Simulation summary

Compound  Symmetry  System  Functional  Remark  Result  lab value
La2PdSe3  Pnma  -  r2SCAN+rVV10  -  total magnetic moment per atom 0.00 μB/atom  -
HfZr3Pd2  P4mm  at 2 GPa  DFT (LDA)  -  calculated VBM–CBM gap 0.00 eV  -
SrIrO3  No. 63  -  DFT (r2SCAN)  -  bulk modulus B0 173 GPa  SrIrO3 (Pnma): bulk modulus 187.1 GPa
FeIrO4  No. 109  -  hybrid DFT (HSE06)  doubtful  calculated VBM–CBM gap 0.78 eV  -
BaSrBiSbO6  No. 146  conduction-band electrons  r2SCAN with spin–orbit coupling  -  S at carrier concentration 1e+18 cm⁻³ and T = 600 K -598 μV K⁻¹; S at carrier concentration 1e+19 cm⁻³ and T = 600 K -401 μV K⁻¹; S at carrier concentration 1e+20 cm⁻³ and T = 600 K -216 μV K⁻¹; S at carrier concentration 1e+21 cm⁻³ and T = 600 K -89 μV K⁻¹  -
VWPt6  No. 187  -  DFT (r2SCAN)  -  logarithmic volume derivative of the magnetic moment 2.04; B 276 GPa  -
MnPdAu2  P4/mmm  -  DFT (r2SCAN)  -  ρλ along the worst axis 13.2 ×10⁻¹⁶ Ω m²; spin polarization P of the electric current 47 %  -
K3CeAc3O8  R-3m  -  DFT (r2SCAN)  -  m* of holes parallel to the (001) plane 1.7 mₑ; hole effective mass along the c axis 8.0 mₑ  -
Pb4SnSe2Te3  R3m  -  DFT (r2SCAN)  -  length of lattice vector a 4.497 Å; c-axis length 55.03 Å; calculated density 7.692 g/cm^3; avg. NN distance rNN 3.156 Å  -
La4Sn  No. 74  -  DFT (r2SCAN)  -  imaginary part of the interband dielectric function at 3 eV 13; imaginary part of the interband dielectric function at 5 eV 5.7  -
Ag4Au3Sn  No. 71  -  DFT (r2SCAN)  -  Ag 4d PDOS at EF (states/eV/Ag atom) 0.051; Au 5d PDOS at EF (states/eV/Au atom) 0.082; Sn 5s PDOS at EF (states/eV/Sn atom) 0.13; Sn 5p PDOS at EF (states/eV/Sn atom) 0.59  -
HfZrAsP  P63mc  -  DFT (r2SCAN)  -  ρλ along the worst axis 44.4 ×10⁻¹⁶ Ω m²  -
AgUVO6  P21/c  -  DFT (r2SCAN)  -  Ag 4d electron count per atom (filled states) 9.9; mean energy of the filled silver 4d states measured from the valence band edge -0.95 eV; U 6d electron count per atom (filled states) 1.6; mean energy of the filled uranium 6d states measured from the valence band edge -3.96 eV; U 5f electron count per atom (filled states) 2.5; mean energy of the filled uranium 5f states measured from the valence band edge -2.27 eV  -
Ba4PdAs  No. 10  -  r2SCAN+rVV10  -  modulus of rigidity 5.7 GPa; Young's modulus 15.0 GPa; transverse contraction ratio 0.32; calculated density 4.13 g/cm^3; B 13.7 GPa; A^U 1.5  -
rocksalt CdO  -  under biaxial strain of -1.6% in the (001) plane  HISS  -  calculated minimum vertical band gap 3.451 eV; energy difference ΔE with respect to the unstrained lattice 4.843 meV atom⁻¹; mean biaxial stress (tension positive) -3.950 GPa  unstrained CdO (Fm-3m): smallest direct gap 2.28 eV
BaSr2VF8  No. 10  -  r2SCAN+U  -  EFG tensor eigenvalue Vzz for Ba 6.19 ×10²¹ V/m²; EFG asymmetry parameter η at the Ba site 0.41; absolute value of the nuclear quadrupole coupling constant of barium 35.4 MHz; highest-frequency Ba NQR line 18.2 MHz; EFG tensor eigenvalue Vzz for Sr 4.01 ×10²¹ V/m²; EFG asymmetry parameter η at the Sr site 0.35  -